| Crystal | Space group | Case | lab value | Functional | Remark | Result |
|---|---|---|---|---|---|---|
| anosovite-type Ta3N5(001)/tetragonal K2HgO2(110) junction | - | - | - | r2SCAN+rVV10 with HSE06 band edges | - | valence band offset ΔEv (positive if lower in K2HgO2) 1.83 eV; conduction band offset ΔEc (positive if lower in K2HgO2) 0.78 eV |
| orthorhombic Cr2Mo3O12 | - | - | Cr2Mo3O12 (monoclinic P2_1/a (alpha), P21/c): bulk modulus = 28.7 GPa (high-pressure synchrotron powder XRD) | r2SCAN+U | - | bulk modulus B 42 GPa |
| Mg4 S1 Se2 Te1 | P-4m2 | free holes | - | r2SCAN with spin–orbit coupling | - | thermopower at 600 K for a doping level of 1e+18 cm⁻³ 716 μV K⁻¹; thermopower at 600 K for a doping level of 1e+19 cm⁻³ 518 μV K⁻¹; thermopower at 600 K for a doping level of 1e+20 cm⁻³ 320 μV K⁻¹; thermopower at 600 K for a doping level of 1e+21 cm⁻³ 120 μV K⁻¹ |
| Ba2 Np1 S6 Ti1 | Fm-3m | - | - | r2SCAN+rVV10 | - | convex hull distance ΔE_hull 68 meV per atom; cohesive energy per atom 5.27 eV per atom; density 4.98 g/cm³; formation enthalpy with spin-orbit coupling -2.002 eV per atom |
| fcc Cu(100)/tetragonal PbTiO3(100) | - | - | - | r2SCAN+rVV10 with HSE06 band edges | this method failed a lab check: a barrier's change between two metals on one substrate | n-SBH 0.419 eV; p-SBH 2.44 eV |
| Cl3 Ga1 In2 | P-1 | - | - | r2SCAN+rVV10 | - | electron effective mass at 14° from [101] 0.40 m0; electron effective mass at 9° from [11−1] 0.42 m0; electron effective mass at 18° from [011] 0.49 m0 |
| Ga1 Ir1 Ru1 Y2 | Imm2 | - | - | r2SCAN | - | reflectance dip wavelength 520 nm; reflectivity at the dip 44 % |
| amorphous AlHfTiOx (Al:Hf:Ti = 48:33:19) | - | - | - | r2SCAN+rVV10 | a learned potential made the glass; this method failed its lab check; its conductivities tend to be low | Allen-Feldman thermal conductivity at 600 K 1.19 W/m-K |
| Al1 F6 Ni1 Pd1 | C2/c | - | - | r2SCAN+U | - | net spin moment 0.0 μ_B/atom |
| Co1 Ga2 Mg1 | P21/c | H interstitial (H_i) | - | r2SCAN | - | interstitial hydrogen binding energy -0.12 eV; volume change on inserting one H atom 2.9 Å³; change in total magnetization of the cell upon insertion of one H atom 0.95 μ_B |
| C5 Mn4 | I4/m | - | - | SCAN | - | N(E) within ~0.2 eV of EF 0.373 states/eV per atom; spin polarisation near the Fermi level 37.44 %; maximum local spin moment 2.467 μ_B |
| Al2 Pt5 Y1 | I4/mmm | - | - | r2SCAN | - | ħω_p 4.1 eV; root mean square electron velocity on the Fermi surface 0.72 ×10⁶ m/s; N(EF) for both spins 0.20 per eV per atom; Eliashberg coupling constant λ 0.16; transport EPC parameter 0.15; λtr-weighted median phonon energy 12 meV |